DFT results

Compound & Symmetry & Case & experiment & Functional & Result \\
\hline
Ca$_{6}$PdZn$_{2}$ & Immm & - & - & r2SCAN & hull distance 83 meV atom⁻¹; cohesion energy 2.39 eV/atom; D(E$_{F}$) 0.80 per eV per atom; bare linear specific-heat coefficient γ$_{b}$ 17.01 mJ/(mol K²); density 2.95 g/cm^3 \\
MgGaTe3 & P21/m & - & - & r2SCAN+rVV10 & hull distance 106 meV atom⁻¹; cohesion energy 2.98 eV/atom; D(E$_{F}$) 0.16 per eV per atom; bare linear specific-heat coefficient γ$_{b}$ 1.90 mJ/(mol K²); density 5.01 g/cm^3; spin-orbit-corrected formation energy per atom -0.503 eV/atom \\
ruthenium monophosphide (RuP) & Cmcm & - & - & PBEsol+DMFT & electronic specific heat coefficient 2.380 mJ/(mol K²) \\
Ce$_{2}$MnN$_{3}$ & Immm & - & - & r2SCAN & C$_{v}$(50 K) 19.2 J/(mol K); C$_{v}$(100 K) 56.4 J/(mol K); C$_{v}$(200 K) 103.8 J/(mol K); C$_{v}$(298 K) 123.6 J/(mol K); C$_{v}$(600 K) 142.2 J/(mol K); C$_{v}$(1000 K) 147.0 J/(mol K) \\
bismuth oxyselenide (Bi2O2Se) & I4/mmm & at 10 gigapascals & Bi2O2Se (I4/mmm) at ambient pressure: linear thermal expansion coefficient = 28.2 10⁻⁶/K (along c, 298 to 398 K, X-ray diffraction) & r2SCAN & lowest optical phonon frequency at Γ (imaginary shown as negative) 76.87 cm-1; average linear CTE at 300 K 9.451 ×10⁻⁶ K⁻¹; linear thermal expansivity normal to the c-axis at 300 K 9.153 ×10⁻⁶ K⁻¹; linear thermal expansion coefficient parallel to the c axis at 300 K 10.05 ×10⁻⁶ K⁻¹; average Grüneisen parameter at 300 K 1.734; C$_{p}$ at 300 K 111.10 J/(mol K) \\
Ti$_{6}$Zn$_{5}$Sn & Cmmm & - & - & r2SCAN & hull distance 16 meV atom⁻¹; cohesion energy 3.52 eV/atom; D(E$_{F}$) 0.38 per eV per atom; bare linear specific-heat coefficient γ$_{b}$ 10.7 mJ/(mol K²); density 6.33 g/cm^3; spin-orbit-corrected formation energy per atom -0.290 eV/atom \\
rhombohedral Al$_{53}$BiN$_{54}$ & R3, #146 & - & - & r2SCAN, harmonic & upper-to-lower edge frequency ratio of the lowest phonon band gap (r2SCAN, 1 if no gap) 1.02; zero-point energy (ZPE) calculated with r2SCAN 97.2 meV atom⁻¹; lattice vibrational entropy (r2SCAN, T = 298 K) 1123 J/(mol K) \\
FeV$_{2}$O$_{6}$ & C2/m & - & - & r2SCAN+U & C$_{v}$(50 K) 21.6 J/(mol K); C$_{v}$(100 K) 67.5 J/(mol K); C$_{v}$(200 K) 129.6 J/(mol K); C$_{v}$(298 K) 163.8 J/(mol K); C$_{v}$(600 K) 203.4 J/(mol K); C$_{v}$(1000 K) 216.0 J/(mol K) \\